{"compound": "HfTiAs2", "space_group": "P63mc", "system": "(10-11) surface, ending in Hf over As", "method": "r²SCAN", "work function [eV]": 3.47}
{"compound": "Hf₆RhSn₂", "space_group": "No. 189", "system": "neutral vacancy on the Sn sublattice, 27-atom supercell, referenced to the pure elements", "method": "BLYP", "remark": "doubtful: it includes the strain energy of another functional's geometry", "formation energy [eV]": 1.94}
{"compound": "WPt₅Cu₂", "space_group": "No. 139", "method": "r²SCAN", "unscreened plasma energy of free electrons [eV]": 4.16, "least unscreened plasma energy over polarisations [eV]": 4.03, "plasmonic quality −ε1/ε2 at 633 nm": 0.14, "sunlight absorbed by an opaque piece [%]": 36, "daylight through a 10 nm film [%]": 13, "width of hyperbolic range [eV]": 0.00}
{"compound": "corundum-type Mg₄Ta₂O₉", "space_group": "No. 165", "system": "vacancy on the O sublattice, crystallographic site 6f, (x, y, z) = (0.29, 0, 0.25)", "method": "r2SCAN with HSE06 band edges", "remark": "further charges may be stable", "transition level above valence band (+2/+1) [eV]": 3.31, "transition level below conduction band (+2/+1) [eV]": 2.65, "transition level above valence band (+1/0) [eV]": 3.91, "transition level below conduction band (+1/0) [eV]": 2.04}
{"compound": "DyCuPb (0001) surface", "space_group": "No. 186", "system": "outermost layer Dy, subsurface Pb", "method": "r²SCAN", "work function [eV]": 3.32}
{"compound": "Bi2Ge3O9", "space_group": "P63/m", "method": "GGA-PBE", "volume [Å³/atom]": 15.9, "experiment": "volume = 14.86 Å³/atom (diffraction)"}
{"compound": "F-43m BAs(111)B on R-3m NaErS2(0001)", "method": "r2SCAN+rVV10", "work of separation [J/m²]": 0.36, "shortest distance across [Å]": 2.83}
{"compound": "Ca₁₀(PO₄)₆Te", "space_group": "No. 147", "method": "r²SCAN", "mean phonon frequency (Ca) [cm-1]": 205, "mean phonon frequency (P) [cm-1]": 640, "mean phonon frequency (O) [cm-1]": 490, "mean phonon frequency (Te) [cm-1]": 109}
{"compound": "Ca₂NiP", "space_group": "No. 38", "method": "r²SCAN", "states at the Fermi level per eV per atom of its element (Ca 3d)": 0.48, "states at the Fermi level per eV per atom of its element (Ni 3d)": 0.44, "states at the Fermi level per eV per atom of its element (P 3p)": 0.30}
{"compound": "PtAlGe", "space_group": "No. 216", "method": "r²SCAN", "plasma frequency [eV]": 7.01, "rms Fermi velocity [×10⁵ m/s]": 9.90, "resistivity times mean free path [×10⁻¹⁶ Ω m²]": 10.6}
{"compound": "TiRu₂Si (110) surface", "space_group": "No. 225", "system": "d_slab = 6.3 Å", "method": "r2SCAN+SOC", "surface energy [J/m2]": 2.69}
{"compound": "LuSbTe₃", "space_group": "No. 166", "system": "temperature: 600, bands: hse06, carriers: holes, doping: 19", "method": "perturbation theory (r2SCAN)", "electronic permittivity, as AMSET was given it": 17.7}